Computed values

Task: estimate the r2SCAN with HSE06 band edges result for Ni on Co's site in 2H-AgCoO2 in P63/mmc.
Answer: zero-phonon line for electron capture in charge state +1 1.43 eV, lattice relaxation energy for electron capture by the +1 charge state 0.23 eV, average phonon energy for electron capture in charge state +1 65 meV, S (Huang–Rhys, lower bound) for e⁻ capture at q = +1 3.5, classical barrier for nonradiative electron capture in the +1 charge state 1.60 eV and PL peak position for radiative electron capture by the +1 charge state 1.20 eV

Task: estimate the DFT (r2SCAN) result for Ni2PtAl3 in P-3m1.
Answer: ratio of absorption cross-section to particle volume for a small sphere suspended in water at wavelengths of 400 to 700 nm 21 μm²/μm³ and ratio of absorption cross-section to particle volume for a small sphere suspended in water at wavelengths of 700 to 1350 nm 8.1 μm²/μm³

Q: What does DFT (r2SCAN) give for hexagonal AgNiO₂ in P6₃/mmc, hexagonal?
A: The Curie transition temperature is 281 K, the mean-field transition temperature TMF is 340 K, the Curie–Weiss temperature is 340 K and the magnon bandwidth is 288 meV.

Q: What does DFT (r2SCAN) give for AgIn₃Sb₂Te₂ in P4̄m2, tetragonal?
A: The ρ_calc is 5.69 g/cc, the energy relative to the most stable decomposition products is 7 meV per atom and the E_coh per atom is 2.77 eV/atom.

Q: What does DFT (r2SCAN) give for YAgAl in Pnma, orthorhombic?
A: The NN Ag–Al separation is 2.64 Å and the NN Y–Ag separation is 3.12 Å.

Task: estimate the DFT (r2SCAN) result for La₃YAg₂ in Pmc2₁, orthorhombic.
Answer: Fermi-level density of states 0.97 per eV per atom

Q: What does DFT (r2SCAN) give for a (100)-oriented surface of β-Ga₂O₃?
A: The E_vac − E_VBM is 7.3 eV.

Task: estimate the DFT (r2SCAN) result for K₃NaOsO₆ in R3̄c, rhombohedral.
Answer: abs(CQ) for Na 3.98 MHz, highest zero-field quadrupole resonance frequency of the Na nuclei 1.99 MHz, EFG Vzz (O) 2.49 ×10²¹ V/m², EFG asymmetry parameter η at the O site 0.21, abs(CQ) for O 1.54 MHz and highest zero-field quadrupole resonance frequency of the O nuclei 0.458 MHz

Q: What does r2SCAN+rVV10 give for CsCuIrBr₆ in C2, monoclinic?
A: The heat of formation is -0.7 eV/atom.

Task: estimate the DFT (r2SCAN) result for K2NiF4-type Sr₂VO₄.
Answer: μ_0M_s 0.13 T and spin polarization at the Fermi level 99 %

Q: What does DFT (r2SCAN) give for MnZn₂As₂ in Ibam, orthorhombic?
A: The elastic shear modulus is 25 GPa and the modulus of elasticity is 63 GPa.

Q: What does hybrid DFT (HSE06) give for Cs3Rh2O6 in R-3?
A: The largest magnitude of the magnetisation integrated over one Rh-centred atomic sphere is 0.83 Bohr magnetons and the largest magnitude of the magnetisation integrated over one O-centred atomic sphere is 0.20 Bohr magnetons.

Q: What does r2SCAN+rVV10 give for bilayer graphene?
A: The normal interface stiffness (Knn) is 107 GPa/nm, the interlayer shear force constant per unit area is 12.6 GPa/nm and the interlayer gap between outermost atomic planes is 3.38 Å.

Task: estimate the r2SCAN+rVV10 result for the Mössbauer hyperfine parameters of 151Eu in Cs₂EuCl₄ in I4/mmm, tetragonal.
Answer: Eu IS vs. EuF₃ -12.9 mm/s, e²qQ for Eu -2.19 mm/s, EFG Vzz (Eu) -1.75 ×10²¹ V/m² and EFG asymmetry parameter η at the Eu site 0.00

Q: What does vdW-DF2 give for ZrTaS2Te2 in P3m1?
A: The density of electronic states g(E) within roughly 0.2 eV on either side of the Fermi level is 0.646 states/eV per atom.

Q: What does hybrid DFT (HSE06) give for Ba₂SrBiO₅ in Cmc2₁, orthorhombic?
A: The computed band-gap energy (incl. SOC) is 0.00 eV.

Q: What does hybrid DFT (HSE06) give for a (010)-oriented surface of Y₂NiAlO₆ in P2₁/c, monoclinic (O termination above O and Y, from the bulk band edges)?
A: The E_vac − E_VBM is 7.2 eV.

Q: What does DFT (r2SCAN) give for Mo₂IrZn in P4/mmm, tetragonal (same cell size and shape as Fe₂IrZn)?
A: The minimum optical phonon frequency ω_min at the Γ point (imaginary modes negative) is 129.7 cm-1.

Q: What does DFT (r2SCAN) give for NdCo₂B₂ in P2₁/c, monoclinic?
A: The mean Nd Bader volume is 17.8 Å^3, the mean Co Bader volume is 12.3 Å^3 and the mean B Bader volume is 10.0 Å^3.

Q: What does vdW-DF2 give for C₃₄H₄₄ in P1̄, triclinic (P = 1.5 GPa)?
A: The electron band mass is 3.38 m₀.

Task: estimate the DFT (r2SCAN) result for the iridium–palladium anti-site defect pair in Mg₆Ir₂Pd in P3̄m1, trigonal (charge: 0).
Answer: site-exchange energy for two neighboring atoms 0.45 eV

Q: What does DFT (r2SCAN) give for Lu₂MgHfO₆ in R3̄, rhombohedral?
A: The V/N is 12 Å3/atom.

Task: estimate the r2SCAN with spin–orbit coupling result for valence-band holes in Ca₂MgWN₄ in Pmn2₁, orthorhombic.
Answer: Seebeck coefficient at 600 K and a carrier concentration of 1e+18 cm⁻³ 725 μV K⁻¹, Seebeck coefficient at 600 K and a carrier concentration of 1e+19 cm⁻³ 526 μV K⁻¹, Seebeck coefficient at 600 K and a carrier concentration of 1e+20 cm⁻³ 330 μV K⁻¹ and Seebeck coefficient at 600 K and a carrier concentration of 1e+21 cm⁻³ 151 μV K⁻¹

Task: estimate the DFT (r2SCAN) result for Ag₃Sn₂Si₃P₆ in I4̄3m, cubic.
Answer: EFG Vzz (P) 3.10 ×10²¹ V/m² and EFG asymmetry parameter η at the P site 0.82

Task: estimate the DFT (r2SCAN) result for Ce₂Sn₅ in Cmmm, orthorhombic.
Answer: Ce 5d partial density of states at the Fermi level per eV per Ce atom 0.32, Ce 4f partial density of states at the Fermi level per eV per Ce atom 0.92, Sn 5s partial density of states at the Fermi level per eV per Sn atom 0.044 and Sn 5p partial density of states at the Fermi level per eV per Sn atom 0.27

Q: What does DFT (r2SCAN) give for SrZn₂P₂ in I4/mmm, tetragonal?
A: The conduction-band density-of-states effective mass is 0.37 m₀, the effective density of states for electrons at room temperature is 5.6e+18 cm^-3, the energy distance from the lowest conduction band to the next is 0.78 eV, the hole effective mass mh* is 0.41 m₀, the valence band DOS mass is 0.71 m₀ and the VB effective density of states at room temperature is 1.5e+19 cm^-3.

Task: estimate the r2SCAN with HSE06 band edges result for Al incorporated on the Zr sublattice in Sr₇Zr(BO₃)₆ in R3̄, rhombohedral (remark: further charges may be stable).
Answer: ε(0/-) − Ev 1.70 eV and Ec − ε(0/-) 4.16 eV

In experiments on UO3 (Pm-3m), the volume is 17.82 Å³/atom (diffraction).
Task: estimate the DFT (r2SCAN) result for UO₃ in C2/c, monoclinic.
Answer: V/N 13 Å3/atom

Q: What does r2SCAN with spin–orbit coupling give for Sr₃Zn₂P₄ in C2/m, monoclinic (remark: The undoped crystal's own electrons and holes change the coefficient by 10 μV/K or more up to 10²⁰ per cm³ at 300 K, up to 10²⁰ at 600 K and up to 10²⁰ at 900 K, and the second set's often at heavier doping and lower temperature too. Those values, of which some even have their sign reversed, hang on the overlap, and on giving electrons and holes the same relaxation time. r2SCAN can close a real gap. HSE06 gives these bands a gap of 0.26 eV)?
A: The σ/τ (no doping, third principal direction, T = 300 K) is 0.69 ×10¹⁸ per Ω m s, the σ/τ (no doping, third principal direction, T = 600 K) is 0.71 ×10¹⁸ per Ω m s and the σ/τ (no doping, third principal direction, T = 900 K) is 0.72 ×10¹⁸ per Ω m s.

Q: What does DFT (r2SCAN) give for K₃TcO₄ in Pmn2₁, orthorhombic?
A: The EFG Vzz (Tc) is 8.76 ×10²¹ V/m², the EFG asymmetry parameter η at the Tc site is 0.36, the abs(CQ) for Tc is 27.3 MHz and the highest zero-field quadrupole resonance frequency of the Tc nuclei is 4.51 MHz.

Q: What does DFT (r2SCAN) give for double perovskite Ca₂InOsO₆ (remark: without LO-TO splitting)?
A: The highest phonon wavenumber at q = 0 (without LO–TO splitting) is 754 cm-1.

Task: estimate the MACE-MPA-0 (machine-learned potential) result for CuHg2GaTe4 in Cm.
Answer: minimum optical phonon frequency ω_min at the Γ point (imaginary modes negative) 24.48 cm-1